{"formula": "LiZr3Al2N", "sg": "Fd-3m", "xc": "r2SCAN", "area-averaged γ of the equilibrium crystal shape (ECS) [J/m2]": 1.64, "fraction of the Wulff shape covered by the predominant {hkl} family [%]": 60, "flatness of the Wulff polyhedron": 1, "elongation of the equilibrium morphology": 1, "sphericity of the Wulff shape": 0.95, "formation energy of a 5-nanometer particle [eV/atom]": -0.617}
{"formula": "Cs4H2IBr", "sg": "P2/m, No. 10", "xc": "r2SCAN+rVV10", "zz component of the I electric-field-gradient tensor in its principal axis system [×10²¹ V/m²]": 3.74, "I quadrupolar asymmetry parameter ηQ": 0.30, "absolute value of eQV_zz/h at the iodine nucleus [MHz]": 62.2, "maximum iodine nuclear quadrupole resonance (NQR) frequency [MHz]": 18.3, "zz component of the Br electric-field-gradient tensor in its principal axis system [×10²¹ V/m²]": 2.59, "Br quadrupolar asymmetry parameter ηQ": 0.24}
{"formula": "(11-20) Zr3O surface", "sg": "R-3c, No. 167", "xc": "r2SCAN", "vacuum work function [eV]": 3.63}
{"formula": "Ni2CuIn", "sg": "P4/mmm, No. 123", "xc": "BLYP", "atomic volume [Å3/atom]": 14.2}
{"formula": "Cs2TaF7", "sg": "C2/c, No. 15", "xc": "r2SCAN", "convex hull distance ΔE_hull [meV atom⁻¹]": 27, "cohesive energy per atom [eV/atom]": 4.99, "mass per unit volume [g/cc]": 5.12, "formation energy with SOC [eV/atom]": -3.445}
{"formula": "Ho3Ir2Ge3", "sg": "Cmcm, No. 63", "xc": "r2SCAN", "DOS at the Fermi level [per eV per atom]": 0.37}
{"formula": "fcc Cu(111)/rhombohedral GeSb2Te4(0001) interface", "xc": "r2SCAN+rVV10", "remark": "this method failed a lab check: work of separation", "W_sep [J/m2]": 1.10}
{"formula": "Im-3m Na(110) on P-3m1 Sc2C(01-11), fit 3", "xc": "r2SCAN+rVV10", "W_sep [J/m2]": 0.828, "shortest interatomic distance across the interface [Å]": 2.66, "contact potential difference [eV]": -0.178}
{"formula": "NaLu2Se3", "sg": "P63/mmc", "xc": "r2SCAN", "computed band gap [eV]": 0.00}
{"formula": "CrMnB2", "sg": "Amm2, No. 38", "xc": "r2SCAN", "elastic constant C44 [GPa]": 210, "elastic constant C55 [GPa]": 219, "elastic constant C66 [GPa]": 255}
{"formula": "KMoP2O7", "sg": "P2_1/c, No. 14", "xc": "r2SCAN+U shifted to the HSE06 gap", "static refractive index n(0)": 1.70, "ε_inf": 2.88, "n(589 nm)": 1.72, "Δn (long-wavelength limit)": 0.021, "refractive-index anisotropy at 589 nm": 0.024, "V-number": 42}
{"formula": "Ba2ZnGe", "sg": "P21/m", "xc": "r2SCAN", "interband ε2 at 0.5 eV": 21, "interband ε2 at 0.75 eV": 16, "interband ε2 at 1 eV": 15, "interband ε2 at 1.25 eV": 19, "interband ε2 at 1.5 eV": 17, "interband ε2 at 2 eV": 12}
{"formula": "Ba3Ga2Ge2", "sg": "C2/m, No. 12", "xc": "r2SCAN", "Ba 5p electron count per atom (filled states)": 6.0, "Ba 5p-band center vs. EF (occupied states) [eV]": -13.88, "Ga 4s electron count per atom (filled states)": 1.3, "Ga 4s-band center vs. EF (occupied states) [eV]": -6.13, "Ga 4p electron count per atom (filled states)": 2.5, "Ga 4p-band center vs. EF (occupied states) [eV]": -2.29}
{"formula": "Al2BP3", "sg": "P3m1, No. 156", "case": "at 3 GPa", "xc": "AM05", "atomic volume [Å3/atom]": 17.1}
{"formula": "scheelite-type CaMoO4", "sg": "I4_1/a, No. 88", "xc": "PBEsol", "min. optical phonon freq. at Γ (imag. as negative) [cm⁻¹]": 104.8}
{"formula": "Mn3SnGe2", "sg": "P6/mmm, No. 191", "xc": "PBEsol", "min. optical phonon freq. at Γ (imag. as negative) [cm⁻¹]": 96.46}
{"formula": "LaGaSe2", "sg": "P2_1/m, No. 11", "xc": "r2SCAN", "formation energy from the elements [eV/atom]": -1.57}
{"formula": "K2EuSi4O10", "sg": "P-1, No. 2", "xc": "r2SCAN", "zz component of the Eu electric-field-gradient tensor in its principal axis system [×10²¹ V/m²]": 17.9, "Eu quadrupolar asymmetry parameter ηQ": 0.46, "absolute value of eQV_zz/h at the europium nucleus [MHz]": 391, "maximum europium nuclear quadrupole resonance (NQR) frequency [MHz]": 113}
{"formula": "ZrVO4", "sg": "P2/c, No. 13", "xc": "r2SCAN+U", "elastic constant C44 [GPa]": 89.7, "elastic constant C55 [GPa]": 95.8, "elastic constant C66 [GPa]": 95.1, "elastic constant C15 [GPa]": 11.4, "elastic constant C25 [GPa]": -8.5, "elastic constant C35 [GPa]": -14.7}
{"formula": "Ti5Cu", "sg": "P-62m", "xc": "r2SCAN", "real permittivity ε′ at 633 nm": -3.4, "imaginary part of the dielectric function at 633 nm": 29}
{"formula": "Sr2Cr2O7", "sg": "P-1, No. 2", "xc": "r2SCAN+U", "effective electron mass at 25° to the a direction [m0]": 11, "effective electron mass at 4° to the [1−1−1] direction [m0]": 14, "conduction-band effective mass 27° off the ac-plane normal [m0]": 35}
{"formula": "HfCo3Si2", "sg": "C2/m", "xc": "r2SCAN", "DOS at the Fermi level [per eV per atom]": 0.41}
{"formula": "YNi5", "sg": "P6/mmm", "xc": "r2SCAN", "atomic volume [Å3/atom]": 13.2, "observed": "volume = 13.65 Å³/atom (diffraction)"}
{"formula": "PrAg2Sn2", "sg": "I4/mmm", "xc": "Meep, on r2SCAN+rVV10", "polarization extinction ratio (PER) of the wire grid at 248 nm [dB]": 25.0, "wire grid polarizer transmission (248 nm) [%]": 50}